Calculated properties

## Ge$_{0.5}$Si$_{0.5}$/Ge$_{0.34375}$Si$_{0.65625}$ heterojunction grown on Si$_{0.75}$Ge$_{0.25}$(001)
HSE06+SOC results
electron barrier from the first layer into the second: -0.0645 eV
hole barrier from the first layer into the second: 0.158 eV
computed first layer's gap: 0.902 eV
computed second layer's gap: 0.996 eV

## triclinic lanthanum cobalt rhenium oxide La$_{5}$CoRe$_{3}$O$_{16}$ in P$\bar{1}$
r2SCAN+U results
elastic constant (C11): 234 GPa
elastic constant (C12): 118 GPa
elastic constant (C13): 120 GPa
elastic constant (C22): 234 GPa
elastic constant (C23): 123 GPa
elastic constant (C33): 192 GPa

## monoclinic CaVSi$_{2}$O$_{6}$ in C2/c
r2SCAN+U results
electron mass (at 19° from [10−1]): 0.43 m_e
electron mass (along b): 0.48 m_e
electron mass (at 16° from [101]): 0.51 m_e

## triclinic CsTlGeS$_{3}$ in P$\bar{1}$
r2SCAN+rVV10 shifted to the HSE06 gap results
refractive index at long wavelengths: 2.26
electronic permittivity: 5.09
refractive index at 589 nm: 2.40
birefringence at long wavelengths: 0.185
birefringence at 589 nm: 0.224
Abbe number: 11

## chalcopyrite CdSnAs2 in I-42d, +2% uniaxial strain along [100], other dimensions held
optPBE-vdW results
energy relative to the unstrained cell: 2.135 meV/atom
uniaxial stress, positive in tension: 1.251 GPa

## orthorhombic copper scandium hafnium sulfide CuScHfS$_{4}$ in Imma, Sc-on-Hf antisite
DD-RSH-CAM results
transition level above valence band (0/-1): 0.01 eV
transition level below conduction band (0/-1): 1.18 eV

## monoclinic zirconium molybdenum oxide ZrMoO$_{4}$ in C2/m, at 600 K
r2SCAN+U results
cubic forces at classical thermal displacements percent of harmonic: 20
four phonon percent of heat carrying phonons scattering: 9
tunnelling percent of conductivity: 6

## Dion–Jacobson CsBa$_{2}$Nb$_{3}$O$_{10}$, electrons in the conduction band
HSE06+SOC results
Seebeck coefficient at 300 K (doping 1e+18 per cm³): -429 μV/K
Seebeck coefficient at 300 K (doping 1e+19 per cm³): -231 μV/K
Seebeck coefficient at 300 K (doping 1e+20 per cm³): -56 μV/K

## monoclinic potassium thallium oxide KTlO in C2/m
HSE06+SOC results
undoped conductivity over relaxation time (best conducting, 900 K): 0.00013 ×10¹⁸ per Ω m s
undoped conductivity over relaxation time (second, 900 K): 0.00011 ×10¹⁸ per Ω m s
undoped conductivity over relaxation time (third, 900 K): 9.8e-05 ×10¹⁸ per Ω m s

## hexagonal scandium nickel aluminum germanide Sc$_{3}$NiAl$_{3}$Ge$_{2}$ in P$\bar{6}$2m
r2SCAN results
states at the Fermi level per eV per atom of its element (Sc 3d): 0.68
states at the Fermi level per eV per atom of its element (Ni 3d): 0.56
states at the Fermi level per eV per atom of its element (Al 3p): 0.23
states at the Fermi level per eV per atom of its element (Ge 4s): 0.025
states at the Fermi level per eV per atom of its element (Ge 4p): 0.15

## orthorhombic barium tin telluride BaSn$_{5}$Te$_{7}$ in Cmcm
r2SCAN+rVV10 results
formation energy: -0.53 eV per atom

## hexagonal Ta$_{3}$B$_{2}$As in P6$_{3}$/mmc
r2SCAN results
plasma frequency: 2.72 eV
rms Fermi velocity: 4.56 ×10⁵ m/s
resistivity times mean free path: 32.4 ×10⁻¹⁶ Ω m²
lowest plasma frequency: 2.19 eV
highest plasma frequency: 3.55 eV
resistivity times mean free path along best axis: 19.6 ×10⁻¹⁶ Ω m²

## rhombohedral Ti-Mo compound Ti$_{2}$Mo$_{5}$ in R$\bar{3}$m, vanadium on the Mo site (site 2 of 3), 1 in 20
r2SCAN results
density of states within about 0.4 eV of the Fermi level: 0.823 states/eV per atom

## Ba2ZnS3 in Pnma, +1.6% biaxial strain in the (001) plane
HSE06 results
computed band gap: 2.91 eV
measured: unstrained Ba2ZnS3 (Pnma): band gap = 3.18 eV (powder, optical absorption spectrum)

## orthorhombic Pd-Au-Ag compound Pd$_{5}$Au$_{2}$Ag in Pbam
optB88-vdW results
density of states within about 0.4 eV of the Fermi level: 1.115 states/eV per atom

## monoclinic ZrO2 in P21/c, interstitial Li, in the growth that favours it most
r2SCAN with HSE06 band edges results
formation energy with Fermi level at valence band top (charge +1): -3.29 eV

## Zn3Mn9O16 in P-4m2
r2SCAN, with HSE06's ε∞ results
largest coupling of a longitudinal thickness vibration: 0.0 %
largest longitudinal piezoelectric voltage coefficient: 4.7 mV m/N
largest harvesting figure e31,f²/ε: 0.0 GPa
largest coupling of a shear thickness vibration: 0.1 %

## HfO2 in Pca21
r2SCAN results
Frohlich coupling (hole): 3.4
Frohlich coupling (electron): 3.3

## GaV2S4 in Imm2
r2SCAN results
largest spin moment within a sphere: 0.86 μB
best other order less best altermagnet: -1.1 meV per magnetic atom

## orthorhombic V-Rh-Au compound VRhAu in Cmcm
r2SCAN results
interband ε2 (3 eV): 24
interband ε2 (5 eV): 9.0

## monoclinic ordered Na$_{1.5}$Li$_{0.5}$MnO$_{3}$ in C2/m
r2SCAN+U results
energy above hull: 0.0 meV/atom
density: 4.01 g/cm³

## monoclinic barium erbium rhenium nitride BaErReN$_{4}$ in P2$_{1}$/m
r2SCAN results
remark: 4f levels left out
energy above hull: 0.0 meV/atom
density: 7.43 g/cm³
formation energy with spin-orbit coupling: -1.092 eV/atom

## tetragonal ordered In$_{0.5}$Al$_{0.5}$F$_{2}$ in P4/mmm
r2SCAN shifted to the HSE06 gap results
refractive index at long wavelengths: 1.77
electronic permittivity: 3.12
refractive index at 589 nm: 1.83
birefringence at long wavelengths: 0.117
birefringence at 589 nm: 0.154
Abbe number: 16

## orthorhombic barium zinc tin sulfide BaZnSnS$_{4}$ in Fdd2
r2SCAN results
volume: 27.1 Å³ per atom
measured: volume = 26.78 Å³/atom (diffraction)